Computed values

r²SCAN predicts that tetragonal TbBi₂O₄I [P4/mmm] (for T = 600 K) has a percentage ratio of third-order to harmonic forces under classical thermal sampling of 22, a percentage share of four-phonon interactions in the scattering of heat-conducting phonons of 19 and a Wigner coherence term as a percentage of total κ_L of 11.

rev-vdW-DF2 predicts that hcp Mg has an elastic tensor component C33 of 60.2 GPa, an elastic tensor component C44 of 16.5 GPa and an elastic tensor component C66 of 16.2 GPa. Experimentally, it has a C33 of 61.6 GPa (hcp, single crystal, 300 K), a C44 of 16.4 GPa (single crystal, 298 K) and a C66 of 16.9 GPa (hexagonal, single crystal, 298 K).

PBEsol gives monoclinic SrPdIn [C2/m] a density of states within about 0.2 eV of the Fermi energy of 0.588 states/eV per atom, a Hill shear modulus of 17.72 GPa, a Hill Young's modulus E_H of 47.76 GPa, a ħω_p (directional average) of 4.139 eV, a bulk resistivity × MFP, directional mean of 16.52 10⁻¹⁶ Ω m² and a ν_H of 0.347.

r²SCAN gives rhombohedral Ce₃NpO₈ [R-3m] a hole effective mass m_h* in the (001) plane of 5.9 m_0.

HSE06 predicts that cubic Ba₂ZnTeO₆ [Fm-3m] has a calculated band gap of 2.62 eV. When Ba2ZnTeO6 (12-layer polytype, R-3m) is measured, the band gap is 3.52 eV (powder, UV-visible absorption).

r2SCAN+rVV10 shifted to the HSE06 gap predicts that trigonal ordered Cs₁.₅K₀.₅WS₄ [P-3m1] has an absorption threshold for vertical transitions at α = 1 μm⁻¹ of 3.20 eV, a calculated onset energy in excess of the band gap E_g of 0.18 eV, an absorption threshold for vertical transitions at α = 10 μm⁻¹ of 3.26 eV, a direct optical absorption coefficient α at λ = 589 nm of 0.00 per μm and an ideal solar cell efficiency for a 0.5 μm thick absorber with direct absorption only of 2.8 %.

r2SCAN+rVV10 predicts that tetragonal HfTa₂WO₁₀ [P4mm] has an E_f of -2.90 eV/atom.

r2SCAN+U predicts that MgV2O2F6 [P1] has a hole effective density of states (Nv) at 300 K of 2e+21 per cm³, an energy separation to the next valence band of the same spin of 0.08 eV and an absolute VBM↑–VBM↓ separation of 2.13 eV.

r²SCAN gives Cu10Te4S13 [Cm] a m*_DOS (electrons) of 1.4 m_0, an effective density of states in the conduction band at 300 K of 4e+19 per cm³, a spacing of the two lowest CBs of 0.14 eV, a hole effective mass of 1.1 m_0, a m_dh* of 1.1 m_0 and a hole effective density of states (Nv) at 300 K of 3.1e+19 per cm³.

MS2 predicts that B2 CoAl has a volume per atom of 11.4 Å³/atom.

r²SCAN gives tetragonal Ta₄FeSi₃ [I4/mcm] an ω_p of 2.15 eV, a √⟨v_F²⟩ of 2.87 ×10⁵ m/s, a ρλ of 33.4 ×10⁻¹⁶ Ω m², a minimum unscreened plasma frequency of 1.87 eV, a largest principal plasma frequency of 2.62 eV and a figure of merit ρλ along the optimal transport axis of 23.3 ×10⁻¹⁶ Ω m².

r²SCAN gives the (201) tetragonal Ho₂Cu₂In surface [P4/mbm] (Cu-terminated, with Ho beneath) a change in distance of the outermost Cu atoms from the slab midplane on relaxation of -0.22 Å.

HISS gives zinc-blende BP [F-43m] (on the r2SCAN structure) a calculated band gap of 2.35 eV. Experimentally, it has a band gap of 2.0 eV (adamantine, 300 K).

HSE06 predicts that substitutional fluorine on the oxygen site (F(O)) in GeO₂ glass (site-averaged) (remark: this method missed its lab check; a learned potential made the glass; only 3 of 6 sites gave a value) has an unrelaxed charge transition level from E_VBM, -1 → 0 in the -1 geometry of 1.77 eV and a vertical transition level (-1 → 0), depth below the conduction band minimum of 3.47 eV.

MS2 gives B2NP [P-4m2] a m_h* (harmonic average over directions) of 0.307 m_0.

r2SCAN+rVV10 predicts that the (110) antifluorite Rb₂S surface [Fm-3m] (terminated by half a layer of Rb₂S, with Rb₂S beneath) has an energy of filled surface states above the top of the valence band of 0.45 eV and a mean tensile surface stress (τ_11 + τ_22)/2 of 0.2 N/m.